Computed values

cesium hexafluoroosmate(V) (#166), +1% uniaxial strain parallel to [1-100]
functional: DFT-PBEsol
V/N: 18.6 Å^3/atom

ZrHfNi2Ge4 (#99)
functional: MACE-MPA-0 (machine-learned potential)
V/N: 16.2 Å^3/atom

Ba2Mg3Zn (#166)
functional: SevenNet-0 (machine-learned potential)
V/N: 31.9 Å^3/atom

Ba2AgAuO4 (#12)
functional: DFT-PBEsol
V/N: 17.5 Å^3/atom

lithium indium telluride (#164), at 6 GPa
functional: revTPSS
V/N: 23.5 Å^3/atom

InB3N4 (#160)
functional: DFT-r2SCAN
V/N: 8.0 Å^3/atom

La3AlO6 (#36)
functional: DFT-r2SCAN
V/N: 15.6 Å^3/atom

HfSbSiSe6 (P21/c)
functional: r2SCAN+rVV10
V/N: 26.2 Å^3/atom

NiAuTe (#216)
functional: DFT-r2SCAN
V/N: 19.0 Å^3/atom

Ba8Pt4Ag (#8)
functional: DFT-r2SCAN
V/N: 44.4 Å^3/atom

Pd14CuAl (#38)
functional: DFT-r2SCAN
V/N: 14.7 Å^3/atom

AgPtCu2 (#13), (001) biaxial strain, ε = +2%
functional: DFT-PBEsol
V/N: 14.1 Å^3/atom

VNbWRu3 (#99)
functional: DFT-PBEsol
V/N: 14.4 Å^3/atom

AuTaSbS5 (#12)
functional: r2SCAN+rVV10
V/N: 21.8 Å^3/atom

Zn4TaNbN6 (C2)
functional: DFT-PBEsol
V/N: 12.2 Å^3/atom

niobium (#227)
functional: PET-MAD-S 1.6 (machine-learned potential)
V/N: 18.6 Å^3/atom
experiment: Nb (Im-3m): volume = 18.56 Å³/atom (diffraction)

Ti2AlC MAX phase (P63/mmc)
functional: RPBE
V/N: 14.3 Å^3/atom

Rb4AuBr2Cl (#10)
functional: DFT (LDA)
V/N: 34.9 Å^3/atom

Ta2VSe4 (#12)
functional: DFT-r2SCAN
V/N: 19.7 Å^3/atom

CoFe (#62)
functional: r2SCAN+rVV10
V/N: 11.4 Å^3/atom
experiment: CoFe (Pm-3m): volume = 11.66 Å³/atom (diffraction)

SrPdAuGa2 (#119)
functional: DFT-r2SCAN
V/N: 20.8 Å^3/atom

LiGdCu8Mg2Si4Te4Se12 (#6)
functional: DFT-r2SCAN
V/N: 23.2 Å^3/atom

BaSr2CoO5 (#140)
functional: DFT-HSE06
V/N: 15.4 Å^3/atom

Ca2LaScCu2Se6 (#6), m/n superlattice, m = 1, n = 1
functional: PET-OMat-S (machine-learned potential)
V/N: 24.3 Å^3/atom

GdIn3 (Pm-3m)
functional: rev-vdW-DF2
V/N: 24.9 Å^3/atom

MoW3S4Se4 (P1)
functional: r2SCAN+D3(BJ)
V/N: 19.3 Å^3/atom

Sc3AlN4 (#65)
functional: PET-OMAD-S (machine-learned potential)
V/N: 10.5 Å^3/atom

Mg2Pb3S3Se2 (#160)
functional: DFT-HSE06
V/N: 24.0 Å^3/atom

Hf2Zr2CrN5 (#71), treated as non-magnetic
functional: DFT-r2SCAN
V/N: 11.3 Å^3/atom

Ca2La2PdPt2 (C2/m)
functional: DFT-r2SCAN
V/N: 28.6 Å^3/atom

NaCuZrSe3 (Pnma)
functional: DFT-r2SCAN
V/N: 22.5 Å^3/atom

C2H6Cd (P21/c), at 6 GPa
functional: rVV10
V/N: 8.0 Å^3/atom
experiment: C2H6Cd (P21/c) at ambient pressure: volume = 11.16 Å³/atom (150 K, diffraction)